First-principles data

CdSiO3 in R-3c
functional: HSE06
calculated E<sub>g</sub>^dir: 4.51 eV
crystal density: 6.86 g/cc
decomposition energy ΔE<sub>d</sub> (compound minus competing phases): 290 meV/atom
experiment: CdSiO3 (P21/c): band gap = 5.1 eV (powder, 10 K, synchrotron UV-VUV luminescence excitation edge); CdSiO3 (orthorhombic): density = 4.93 g/cm³ (298 K)

Ag1 Br3 Ca1 in No. 148
functional: HSE06
calculated E<sub>g</sub>^dir: 4.39 eV

Ga1 Ge1 Li1 in No. 186
functional: HSE06
calculated E<sub>g</sub>^dir: 0.10 eV

Ce1 O4 P1 in No. 11
functional: r2SCAN+U
calculated E<sub>g</sub>^dir: 1.95 eV

anhydrite (CaSO<sub>4</sub>) in No. 63
functional: r2SCAN
calculated E<sub>g</sub>^dir: 7.42 eV

F6 Na2 U1 in No. 129
functional: r2SCAN+U
calculated E<sub>g</sub>^dir: 1.83 eV

B2 O3 in No. 60
functional: r2SCAN
calculated E<sub>g</sub>^dir: 9.56 eV

Be1 Na1 P1 in No. 194
functional: HSEsol
calculated E<sub>g</sub>^dir: 2.48 eV
crystal density: 2.07 g/cc
decomposition energy ΔE<sub>d</sub> (compound minus competing phases): -102 meV/atom

I4 Nb1 O1 Tl1 in No. 5
functional: HSE06
calculated E<sub>g</sub>^dir: 1.26 eV

MgSe2O5 in Pbcn
functional: HSE06
calculated E<sub>g</sub>^dir: 4.38 eV

KAgSe in P4/nmm
functional: HSE06
calculated E<sub>g</sub>^dir: 1.37 eV
crystal density: 4.72 g/cc
decomposition energy ΔE<sub>d</sub> (compound minus competing phases): 25 meV/atom
experiment: density = 4.84 g/cm³ (PbFCl type, X-ray density, X-ray diffraction)

In2 S4 Zn1 in No. 36
functional: HSE06
calculated E<sub>g</sub>^dir: 2.60 eV
experiment: In2 S4 Zn1 (P63mc): band gap = 2.46 eV (powder, diffuse reflectance)

Li2Te in P4/nmm
functional: r2SCAN+rVV10
calculated E<sub>g</sub>^dir: 2.93 eV

Fe1 Na2 Ni1 O4 in No. 2
functional: r2SCAN+U
calculated E<sub>g</sub>^dir: 0.92 eV

Ba2CoFeO6 in P-3m1
functional: r2SCAN+U
calculated E<sub>g</sub>^dir: 1.64 eV

S4 Si1 Sr2 in No. 4
functional: HSE06
calculated E<sub>g</sub>^dir: 4.30 eV
experiment: S4 Si1 Sr2 (monoclinic P21/m): band gap = 4.35 eV (powder, diffuse reflectance)